In4PBiSb2 (Amm2, no. 38)
functional: DFT-HSE06
formation enthalpy: -0.16 eV/atom

Li3WO4(OH) (P-1)
functional: DFT-r2SCAN
formation enthalpy: -2.19 eV/atom

K2SnCl2I4 (C2/m, no. 12)
functional: DFT-r2SCAN
formation enthalpy: -1.32 eV/atom

Hf2Ge3Si (Amm2)
functional: DFT-r2SCAN
formation enthalpy: -0.49 eV/atom

ZnGeSb2 (R3m, no. 160)
functional: PBEsol+D3(BJ)
formation enthalpy: 0.13 eV/atom

AgCd2Ga (R3m, no. 160)
functional: DFT-PBEsol
formation enthalpy: 0.00 eV/atom

ordered Mg0.2Hg0.4Zn0.4Te (R3m, no. 160)
functional: DFT-r2SCAN
formation enthalpy: -0.49 eV/atom

La6CP2Se3 (C2/m)
functional: r²SCAN+rVV10
formation enthalpy: -1.82 eV/atom

Ba2ThGeO6 (Fm-3m, no. 225)
functional: DFT-r2SCAN
formation enthalpy: -3.03 eV/atom

Mo3Pt5 (Pmm2, no. 25)
functional: DFT-HSE06
formation enthalpy: -0.25 eV/atom

CrMo2Os6Si3 (Immm)
functional: OFR2
remark: doubtful: it includes the strain energy of another functional's geometry
formation enthalpy: 0.00 eV/atom

Sc2IrCu (P4/mmm, no. 123)
functional: DFT-r2SCAN
formation enthalpy: -0.72 eV/atom

BaMgAuZn (R3m)
functional: PET-OMat-S (machine-learned potential)
formation enthalpy: -0.43 eV/atom

LuZrPSe (R3m, no. 160)
functional: DFT (LDA)
formation enthalpy: -1.59 eV/atom

TiO(TeO3) (Pnma, no. 62)
functional: r²SCAN+D4
formation enthalpy: -2.21 eV/atom

NaIrSSe (R3m)
functional: MS2
remark: doubtful: it includes the strain energy of another functional's geometry
formation enthalpy: -0.61 eV/atom

NaSrPS4 (P21/m, no. 11)
functional: r²SCAN+rVV10
formation enthalpy: -1.28 eV/atom

PbHg3Se3Te (Pmm2, no. 25)
functional: TM
remark: doubtful: it includes the strain energy of another functional's geometry
formation enthalpy: -0.12 eV/atom

sperrylite (PtAs2)
functional: vdW-DF3-opt2
formation enthalpy: -0.50 eV/atom
experiment: formation enthalpy -176 kJ/mol (at 298 K, from decomposition pressures by torsion effusion)

LaNiRhSn2 (P4/nmm, no. 129)
functional: DFT-r2SCAN
formation enthalpy: -0.71 eV/atom

Bi2ZnB2O7 (Pba2, no. 32)
functional: revPBE+D3
formation enthalpy: -1.75 eV/atom

Fe5As (Cmmm, no. 65)
functional: DFT-r2SCAN
formation enthalpy: -0.01 eV/atom

Zn2SnPbAs2Sb2 (Ama2, no. 40)
functional: DFT-PBEsol
formation enthalpy: 0.01 eV/atom

Ti3Mo2 (R-3m, no. 166)
functional: optB88-vdW
formation enthalpy: -0.13 eV/atom